Simulation summary

Compound  Space group  System  Theory  Remark  E_f [eV atom⁻¹]  observed
CdHg3ZnTe5  #160  -  optB88-vdW  -  -0.25  -
SrTaNO2  #99  -  hybrid DFT (HSE06)  -  -2.45  -
K2MgWO2(PO4)2  P41212  -  DFT (r2SCAN)  -  -2.57  -
CaPt2GaSn  #129  -  r2SCAN+SOC  doubtful: it includes the strain energy of another functional's geometry  -0.82  -
AuC3NH5Cl  #11  -  r2SCAN+rVV10  -  -0.11  -
tetragonal STO  -  -  HSEsol  -  -3.39  SrTiO3 (Pm-3m): formation enthalpy -1671 kJ/mol (298 K, Kubaschewski's thermochemical tables)
Y6Au4AlGa  I4/mmm  -  DFT (r2SCAN)  -  -0.81  -
MnFe2Cl6  #72  -  r2SCAN+U+rVV10  -  -1.27  -
Cu2Al2TeSe3  #5  -  DFT (r2SCAN)  -  -0.66  -
K2NiO2  #139  -  r2SCAN+U  -  -1.29  -
BaCa2O3  #71  -  DFT (PBEsol)  -  -2.82  -
SnSiO4  #65  -  RPA@r2SCAN  -  -2.30  -
C15 ScAl2  Fd-3m  -  hybrid DFT (HSE06)  -  -0.52  formation enthalpy -141.6 kJ/mol (reaction calorimetry)
MgCd3B8  #191  -  DFT-LDA  doubtful: it includes the strain energy of another functional's geometry  0.34  -
Ir2Zn5  #15  -  DFT (r2SCAN)  -  -0.24  -
MnGeTe4  #12  -  r2SCAN+rVV10  -  -0.18  -
yttrium orthoferrite (YFeO3)  #185  -  r2SCAN+U  -  -2.85  -
GaAl3As3Bi  R3m  -  DFT-LDA  -  -0.24  -
Zr6MnAu  #139  -  DFT (r2SCAN)  -  -0.11  -
BaCaGeSe4  P21/m  -  r2SCAN+rVV10  -  -1.51  -
La14MgIn  #123  -  DFT (r2SCAN)  -  -0.10  -
CaV0.25Sc1.75O4  P21/c  random alloy  r2SCAN+U  -  -3.65  -
Ga3PNSb  #8  -  DFT (r2SCAN)  -  -0.09  -
ScTi4Co5  P4/mmm  -  DFT (r2SCAN)  -  -0.40  -
BaAg6Se4  #139  -  DFT (r2SCAN)  -  -0.51  -
MgAlB4  Immm  -  DFT (r2SCAN)  -  -0.15  -
MoFeGa  P-62m  -  DFT (r2SCAN)  -  0.03  -
Ba2MgS2Br2  #139  -  r2SCAN+rVV10  -  -2.26  -
MgZr5Co6  #71  -  DFT (r2SCAN)  -  -0.27  -
MnNi6In  #123  -  DFT (PBEsol)  -  -0.08  -
Ba5C2F2  R-3m  -  DFT (r2SCAN)  -  -1.31  -
SrPtAuAl2  #129  -  DFT (r2SCAN)  -  -0.88  -